First-principles data

Q: What does r²SCAN+rVV10 give for C2H6N2S (#2)?
A: The minimum hydrogen–nitrogen bond distance d_min is 1.02 Å, the minimum carbon–hydrogen bond distance d_min is 1.09 Å, the minimum carbon–nitrogen bond distance d_min is 1.33 Å and the minimum carbon–sulfur bond distance d_min is 1.72 Å.

Q: What does PBE0 give for the complex formed by a carbon-for-oxygen substitution and the fluorine interstitial in m-zirconia (remark: C_O–F_i(+4) can rearrange into a lower defect; C_O–F_i(+3) can rearrange into a lower defect; C_O–F_i can rearrange into a lower defect)?
A: The (4+/3+) level relative to the valence band maximum is 2.35 eV.

Q: What does r2SCAN give for Zn4Li10O9 (#137)?
A: The 11 component of the elastic stiffness tensor in Voigt notation is 194 GPa, the 12 component of the elastic stiffness tensor in Voigt notation is 57.3 GPa, the 13 component of the elastic stiffness tensor in Voigt notation is 68.4 GPa, the 33 component of the elastic stiffness tensor in Voigt notation is 178 GPa, the 44 component of the elastic stiffness tensor in Voigt notation is 70.2 GPa and the 66 component of the elastic stiffness tensor in Voigt notation is 50.0 GPa.

Task: estimate the r2SCAN result for C15 Mo2Zr.
Answer: V/N 18 A^3/atom
Measurements on it find a volume of 18.20 Å³/atom (diffraction).

Task: estimate the r2SCAN result for terbium formate (#160).
Answer: dimensionless Fröhlich coupling strength for electrons 3.84, electron-polaron binding energy Eb 205 meV, conduction-band polaron mass 3.1 mₑ, hole Fröhlich parameter αh 7.04 and mean LO phonon frequency ωLO 51 meV

Q: What does r2SCAN give for Cs3MgF5 (I4/mcm)?
A: The E_above_hull is 48 meV/atom, the crystal binding energy relative to isolated atoms is 4.09 eV/atom and the calculated density is 4.29 g cm⁻³.

Q: What does r²SCAN+rVV10 shifted to the HSE06 gap give for TaFr2SCl5 (#107)?
A: The direct absorption onset at α = 1 μm⁻¹ is 4.00 eV, the theoretical energy difference ΔE (absorption onset minus band gap) is 0.59 eV, the direct absorption onset at α = 10 μm⁻¹ is 4.09 eV, the optical absorption coefficient for vertical transitions at a wavelength of 589 nm is 0.00 per μm and the ideal PCE at 0.5 μm absorber thickness (direct transitions only) is 0.3 %.

Q: What does r2SCAN give for SnAuSe2 (#166)?
A: The real part ε1 of the complex permittivity for 633 nm light is 4.3 and the imaginary part of the dielectric function at 633 nm is 14.

Task: estimate the r2SCAN result for sodium metaphosphate (#2).
Answer: band center of the strongest IR absorption 857 cm^-1, integrated intensity of the strongest infrared absorption band 598 km/mol, total IR intensity 2715 km/mol and wavenumber of the highest-lying longitudinal polar phonon 1345 cm^-1

Task: estimate the HSE06+SOC result for positive charge carriers (holes) in vacancy-ordered double perovskite cesium hexachlorotitanate.
Answer: Seebeck coefficient S at T = 600 K and doping concentration 1e+18 cm⁻³ 809 μV K⁻¹, Seebeck coefficient S at T = 600 K and doping concentration 1e+19 cm⁻³ 611 μV K⁻¹, Seebeck coefficient S at T = 600 K and doping concentration 1e+20 cm⁻³ 413 μV K⁻¹ and Seebeck coefficient S at T = 600 K and doping concentration 1e+21 cm⁻³ 216 μV K⁻¹

Q: What does r2SCAN give for tin selenohypodiphosphate (#14)?
A: The formation energy from the elements is -0.3 eV/atom.

Task: estimate the HSE06 result for the (001) surface of orthorhombic CsCaI3 (Pnma) (ending in 2 I over I, from the bulk band edges).
Answer: surface electron affinity 2.1 eV

Task: estimate the Stillinger-Weber (force field) result for Cd3Hg2S2Te3 (#44) (remark: without LO-TO splitting).
Answer: top zone-centre optical mode 360 cm^-1

Q: What does r²SCAN+rVV10 give for WSi2(110) on a trigonal La2O3(0001) substrate?
A: The shortest film–substrate distance is 2.03 Å and the interface dipole (ID) is 1.26 eV.

Q: What does r2SCAN give for Sc4PdLi2Si8O24 (#2)?
A: The magnetization M is 0.0 Bohr magnetons per atom.

Q: What does HISS+SOC give for Bi2Au2O2SSe (#99) (cell parameters taken from Ag2Bi2O2SSe)?
A: The theoretical minimum direct band gap is 1.203 eV.

Task: estimate the r2SCAN result for Pd8Ga2Ge (Immm).
Answer: plasma frequency 4.69 eV, rms Fermi velocity ⟨v_F²⟩^(1/2) 5.98 ×10⁵ m/s, bulk resistivity × electron mean free path 14.1 ×10⁻¹⁶ Ω m², minimum plasma frequency 4.31 eV, ωp,max 4.89 eV and best-axis ρλ 12.5 ×10⁻¹⁶ Ω m²

Q: What does r2SCAN give for diniobium carbide (#58)?
A: The plasma frequency is 3.84 eV, the rms Fermi velocity ⟨v_F²⟩^(1/2) is 4.49 ×10⁵ m/s, the bulk resistivity × electron mean free path is 15.7 ×10⁻¹⁶ Ω m², the minimum plasma frequency is 3.71 eV, the ωp,max is 3.93 eV and the best-axis ρλ is 14.6 ×10⁻¹⁶ Ω m².

Q: What does LDA give for Ag2ScY3(101) (#123) (film thickness 13.6 Å)?
A: The electronic DOS in a window of about ±0.2 eV centered on the Fermi energy is 1.330 states/eV per atom.

Task: estimate the LDA result for a bromine-for-tellurium substitution in La3Te2S (#164) (1/8 substitution).
Answer: electronic DOS in a window of about ±0.4 eV centered on the Fermi energy 0.703 states/eV per atom

Q: What does r²SCAN shifted to the HSE06 gap give for WO(P2O7) (Pnma)?
A: The static index of refraction (electronic only) is 1.78, the high-frequency relative permittivity is 3.16, the 589 nm refractive index is 1.82, the long-wavelength birefringence is 0.040, the birefringence (λ = 589 nm) is 0.067 and the Abbe number Vd is 22.

Task: estimate the rVV10 result for SnIr2U2(100) (#127) (film thickness 7.6 Å).
Answer: magnetization M 0.7 Bohr magnetons per atom

Task: estimate the r2SCAN result for Ti8O2N3 (C2/m) (remark: elastically unstable).
Answer: 44 component of the elastic stiffness tensor in Voigt notation -10.5 GPa, 55 component of the elastic stiffness tensor in Voigt notation 56.5 GPa, 66 component of the elastic stiffness tensor in Voigt notation 85.6 GPa, 15 component of the elastic stiffness tensor in Voigt notation 13.6 GPa, 25 component of the elastic stiffness tensor in Voigt notation -11.0 GPa and 35 component of the elastic stiffness tensor in Voigt notation -5.0 GPa

Q: What does r2SCAN give for IrCaSr2O6 (#225)?
A: The conduction-band effective mass is 0.85 mₑ.